Computed values

compound & symmetry & case & functional & remark & result & experiment \\
\hline
Sc$_{5}$Co$_{2}$Au & Fmmm & Cu-for-Au substitution (CuAu), 1 in every 4 substituted & PET-OMat-S (machine-learned potential) & - & substitution energy 1.5 eV & - \\
Zn$_{2}$NiTeO$_{6}$ & C2/c & - & r2SCAN+U & - & minimum tellurium–oxygen bond distance d$_{min}$ 1.90 Å; minimum zinc–oxygen bond distance d$_{min}$ 1.94 Å; minimum nickel–oxygen bond distance d$_{min}$ 2.05 Å & - \\
LaGa$_{2}$ & P6/mmm & uniaxial [1$\bar{1}$00] strain of -2% & DFT-r2SCAN & - & electronic density of states near the Fermi level (within about 0.2 eV) 0.467 states/eV per atom; average Fermi velocity 5.175 10⁵ m/s; strain energy 4.618 meV atom⁻¹; uniaxial stress (+ tensile, − compressive) -3.172 GPa & - \\
RbLiBr$_{2}$ & Immm & at a pressure of 1.5 GPa & DFT-r2SCAN & - & lowest zone-centre optic mode frequency (negative when imaginary) 37.93 cm-1; mean high-frequency relative permittivity 2.705; n$_{avg}$ (long-wavelength limit, mean over directions) 1.645 & - \\
β-MgMoO4 & C2/m & - & DFT-r2SCAN & - & ε$_{inf}$ 3.17; vibrational part of the static dielectric constant 3.92; index of refraction 1.78; refractive index anisotropy (Δn) 0.029; below-gap reflectance 0.079; electronic contribution to the polarizability 8.04 Å³ per formula unit & refractive index = 1.84 (powder, at 589 nm, greatest principal value, grain immersion in white light) \\
MnAgZn & P4/nmm & - & DFT-r2SCAN & - & ε″ (interband, 3 eV) 10; ε″ (interband, 5 eV) 6.9 & - \\
AlB2-type BaGa$_{2}$ & - & - & DFT-r2SCAN & - & ε″ (interband, 0.5 eV) 25; ε″ (interband, 0.75 eV) 22; ε″ (interband, 1 eV) 21; ε″ (interband, 1.25 eV) 29; ε″ (interband, 1.5 eV) 16; ε″ (interband, 2 eV) 5.0 & - \\
Sc$_{2}$ZrAuN & P4/mmm & - & DFT-r2SCAN & - & elastic stiffness constant C$_{11}$ 263 GPa; elastic stiffness constant C$_{12}$ 90.3 GPa; elastic stiffness constant C$_{13}$ 72.2 GPa; elastic stiffness constant C$_{33}$ 317 GPa; elastic stiffness constant C$_{44}$ 86.0 GPa; elastic stiffness constant C$_{66}$ 75.4 GPa & - \\
CaGeN & P4/nmm & uniaxial [001] strain of +2% & DFT-r2SCAN & - & average transverse strain -0.371 % & - \\
ScInC & R$\bar{3}$m & - & DFT-PBEsol & - & ΔH$_{f}$ 0.1 eV/atom & - \\
HgGa$_{2}$Br$_{8}$ & C2/c & - & r2SCAN+rVV10 & - & calculated band-gap energy 2.4 eV & - \\
K$_{2}$ZrS$_{4}$ & Pbca & - & r2SCAN+rVV10 shifted to the HSE06 gap & - & refractive index in the long-wavelength limit 2.23; ε$_{inf}$ 4.98; RI at 589 nm 2.40; long-wavelength birefringence 0.153; birefringence at a wavelength of 589 nm 0.238; V-number 7.1 & - \\
KLaTeS & R3m & - & r2SCAN+rVV10 & - & effective mass of electrons 0.68 m_e & - \\
La2PtO5 & C2/m & - & DFT-r2SCAN & - & calculated band-gap energy 1.9 eV & - \\
tetragonal Cu$_{3}$AsS$_{4}$ & - & Mn-for-Cu substitution (MnCu), 4d site at (0, 0.5, 0.25), at the chemical potential limit giving the lowest defect formation energy & r2SCAN with HSE06 band edges & further charges may be stable & E$_{f}$(q = 0, E$_{F}$ = E$_{VBM}$) 2.04 eV & - \\
MoNb2AlC2 & P3m1 & - & HSEsol & - & calculated band-gap energy 0.0 eV & - \\
rruffite (Ca$_{2}$Cu(AsO$_{4}$)$_{2}$·2H$_{2}$O) & - & - & r2SCAN shifted to the HSE06 gap & - & photon energy at which the direct absorption coefficient reaches 1 μm⁻¹ 4.56 eV; calculated optical absorption onset relative to E$_{g}$ 0.13 eV; photon energy at which the direct absorption coefficient reaches 10 μm⁻¹ 6.11 eV; direct-transition absorption coefficient α(589 nm) 0.00 per μm; ideal solar cell efficiency η (thickness L = 0.5 μm, direct absorption) 0.0 % & - \\
LaIr$_{2}$As$_{2}$ & P4/nmm & As 3d core level, reference: arsenic, in space group 166 & DFT-r2SCAN & - & binding energy with respect to E$_{F}$ 41.30 eV; XPS binding energy shift -0.40 eV; initial-state CLS -0.24 eV; final-state contribution to the core-level shift -0.16 eV & - \\
Cd2SiAs4 & Pnma & Te on As's site, site 4c at 0.1 0.25 0.96 & r2SCAN with HSE06 band edges & further charges may be stable & (0/+1) level relative to the valence band maximum 0.76 eV; (0/+1) level's depth below the conduction band minimum 0.02 eV & - \\
CaTiSb(PO4)3 & R3c & - & DFT-r2SCAN & - & energy separation between the two highest valence bands 0.00 eV & - \\
Ta3Ru4Cu & Pmmm & - & DFT-r2SCAN & - & modulus of elasticity in shear 96 GPa; Young modulus 257 GPa & - \\
RbCr(PO4)2 & P-3 & - & r2SCAN+U & - & saturation magnetization 0.068 T; spin polarization at E$_{F}$ 100 % & - \\
Ta$_{3}$MoSe$_{2}$S$_{6}$ & Imm2 & - & r2SCAN+rVV10 & - & occupied S 3p band center relative to the Fermi level -3.40 eV & - \\
Lu(SeO3)Cl & Pnma & - & DFT-r2SCAN & - & convex hull distance ΔE$_{hull}$ 0.0 meV atom⁻¹; cohesive energy of the solid 4.97 eV/atom; density 5.26 g cm⁻³ & - \\